DFT results

Q: What does HSE06 give for Sn3InBa2 (space group Cm) (remark: doubtful: it relaxed to a cell whose proportions differ from the given one's by over 8%)?
A: The cell volume per atom is 34 Å^3/atom.

Task: estimate the r2SCAN result for Ba3P6O6N8 (space group P-3) (at 300 K).
Answer: κ_lat 4.2 W/m-K, isotopically pure lattice thermal conductivity 4.2 W/m-K, κph with boundary scattering for 100 nm grains 3.0 W/m-K, phonon thermal diffusivity 2.2 mm²/s, isochoric heat capacity per unit volume 1.96 MJ/(m³ K) and specific-heat-weighted anharmonic phonon linewidth in percent of frequency 1.2

Q: What does r²SCAN+rVV10 give for TaC2H6TeCl5 (space group Cmc2_1)?
A: The electron DOS mass mde is 13 m₀, the effective DOS Nc (T = 300 K) is 1.2e+21 cm⁻³, the ΔE to next CB is 0.00 eV, the hole effective mass mh* is 1.9 m₀, the hole DOS mass mdh is 3.7 m₀ and the Nv at 300 K is 1.8e+20 cm⁻³.

As measured, Fe2O3 (R-3c) has a Young's modulus of 228 GPa (298 K). As measured, Fe2O3 (hematite, R-3c) has a shear modulus of 92.8 GPa (298 K).
Task: estimate the r²SCAN+U result for Fe2O3 (iron(III) oxide) (space group C2/m).
Answer: G 61 GPa and Young's modulus of elasticity 162 GPa

When ZnNa2Ge2Se6 (tetragonal) is measured, the band gap is 2.36 eV.
Task: estimate the r2SCAN result for ZnNa2Ge2Se6 (space group I4/mcm).
Answer: electronic band gap at the r2SCAN level without SOC 1.64 eV

Q: What does r²SCAN+rVV10 shifted to the HSE06 gap give for SrTeO3·H2O (space group P21/c)?
A: The zero-frequency electronic refractive index is 1.79, the electronic part of the relative permittivity (εel) is 3.21, the refractive index at a wavelength of 589 nm is 1.82, the Δn (long-wavelength limit) is 0.106, the Δn at 589 nm is 0.118 and the Abbe no. is 35.

Task: estimate the MS-PBEl result for Sn5GaMg4 (space group P4/mmm) (uniaxially strained by +3% along [110]).
Answer: cell volume per atom 24 Å^3/atom

Task: estimate the r2SCAN result for GaPt4La (space group Cmmm).
Answer: ε2^inter(3 eV) 11 and ε2^inter(5 eV) 7.3

Task: estimate the Stillinger-Weber (force field) result for CdZn2STe2 (space group I-4m2) (+1.5% uniaxial strain along [001]) (remark: without LO-TO splitting).
Answer: top zone-centre optical mode 406 cm-1

Q: What does r²SCAN+rVV10 give for AuK3I2 (space group Immm)?
A: The number of electrons in occupied 3p states per K atom is 6.0, the centre of gravity of the occupied K 3p states with respect to the top of the valence band is -12.55 eV, the number of electrons in occupied 5d states per Au atom is 10, the centre of gravity of the occupied Au 5d states with respect to the top of the valence band is -0.95 eV, the number of electrons in occupied 5p states per I atom is 5.7 and the centre of gravity of the occupied I 5p states with respect to the top of the valence band is -0.97 eV.

Task: estimate the r2SCAN result for GaZn3Hf4 (space group Pmmm).
Answer: reflectivity for light of wavelength 450 nm 51 %, reflectivity for light of wavelength 550 nm 51 %, reflectivity for light of wavelength 633 nm 53 % and reflectivity for light of wavelength 650 nm 53 %

Q: What does r2SCAN give for SbBO4 (space group I4_1/amd) (evaluated at temperature T = 300 K)?
A: The cutoff frequency for 50% of the phonon heat transport in 100 nm grains is 134 cm-1 and the cutoff frequency for 90% of the phonon heat transport in 100 nm grains is 341 cm-1.

Q: What does r2SCAN give for ZnAuPt2 (space group R-3m)?
A: The free-carrier plasma frequency is 7.12 eV, the Fermi velocity vF (rms) is 8.30 ×10⁵ m/s, the figure of merit ρ0λ is 8.48 ×10⁻¹⁶ Ω m², the min. plasma freq. is 6.07 eV, the ωp,max is 7.59 eV and the ρ × λ (best axis) is 7.07 ×10⁻¹⁶ Ω m².

Task: estimate the r2SCAN result for LaAg2O4 (space group C2/c).
Answer: net magnetization 0.0 μB per atom

When Si0.75Ge0.25 (alloy, amorphous) is measured, the thermal conductivity is 0.76 W/(m K) (298 K, cross-plane, sputtered film).
Task: estimate the r2SCAN result for GeSi3 (space group P-4m2) (+0.75% biaxial strain in the (001) plane).
Answer: lowest zone-center optical phonon frequency (negative if imaginary) 132.5 cm-1, lattice thermal conductivity perpendicular to the c axis at 300 K 90.87 W/m-K and isotropic average of the lattice thermal conductivity tensor at 300 K in the absence of isotopic disorder 94.57 W/m-K

Q: What does r2SCAN give for FeHf2B2 (space group P4/mbm)?
A: The calculated E_gap is 0.0 eV.